TM predicts that CsIrS2 in R3m has a volume of 22.1 A^3/atom.
DD-RSH-CAM gives an oxygen-site vacancy (VO) in monoclinic YOF in P2_1/c, no. 14 (remark: further charges may be stable) a (2+/+) defect level above the top of the valence band of 4.70 eV, a (2+/+) defect level below the bottom of the conduction band of 3.91 eV, a (+/0) defect level above the top of the valence band of 5.78 eV, a (+/0) defect level below the bottom of the conduction band of 2.83 eV, a (0/-) defect level above the top of the valence band of 7.66 eV and a (0/-) defect level below the bottom of the conduction band of 0.95 eV.
HSE06 hybrid DFT gives RuCo2GeSi2 in Amm2 (remark: doubtful) a volume of 11.7 A^3/atom.
MACE-MPA-0 (machine-learned potential) gives tetragonal Zr3Ni in P4/mmm, no. 123 a ΔEf of -0.19 eV per atom.
r²SCAN+rVV10 predicts that monoclinic NaCa2PuBr8 in P2/m, no. 10 has a conduction-band density-of-states effective mass of 12 mₑ, an effective conduction band density of states (300 K) of 1.1e+21 per cm³, an energy offset of the next same-spin conduction band of 0.01 eV, an energy offset to the CBM of the other spin channel of 1.67 eV, a hole DOS mass mdh of 19 mₑ and a valence-band effective DOS at room temperature of 2.1e+21 per cm³.
r2SCAN meta-GGA gives ZrAu4 in I4/m a theoretical VBM–CBM gap of 0.00 eV.
GFN1-xTB (tight binding) predicts that NiAs-type AlAs in P6_3/mmc, no. 194 (+1% uniaxial strain along [0001]) (remark: doubtful: it relaxed to a cell whose proportions differ from the given one's by over 8%; without LO-TO splitting) has a highest optical phonon frequency at Γ of 278 1/cm. As measured, unstrained AlAs (zinc blende, F-43m) has a highest zone-centre phonon of 363 cm⁻¹ (Raman).
r2SCAN meta-GGA gives monoclinic Sc2HfZrN4 in P2/m, no. 10 an elastic tensor component C11 of 479 GPa, an elastic tensor component C12 of 117 GPa, an elastic tensor component C13 of 126 GPa, an elastic tensor component C22 of 482 GPa, an elastic tensor component C23 of 126 GPa and an elastic tensor component C33 of 462 GPa.
r²SCAN+rVV10 predicts that monoclinic C8H7NO2 in P2_1, no. 4 has a theoretical VBM–CBM gap of 2.80 eV.
r2SCAN meta-GGA predicts that orthorhombic AgCuSn in Amm2, no. 38 has a volume of 18.6 A^3/atom.
r²SCAN+U gives monoclinic Ag2Cu2AsO6 in C2/m, no. 12 a magnetic moment per atom of 0.00 Bohr magnetons per atom.
optB86b-vdW predicts that monoclinic ordered CdS0.5Se0.5 in Cm, no. 8 has a theoretical VBM–CBM gap of 0.70 eV.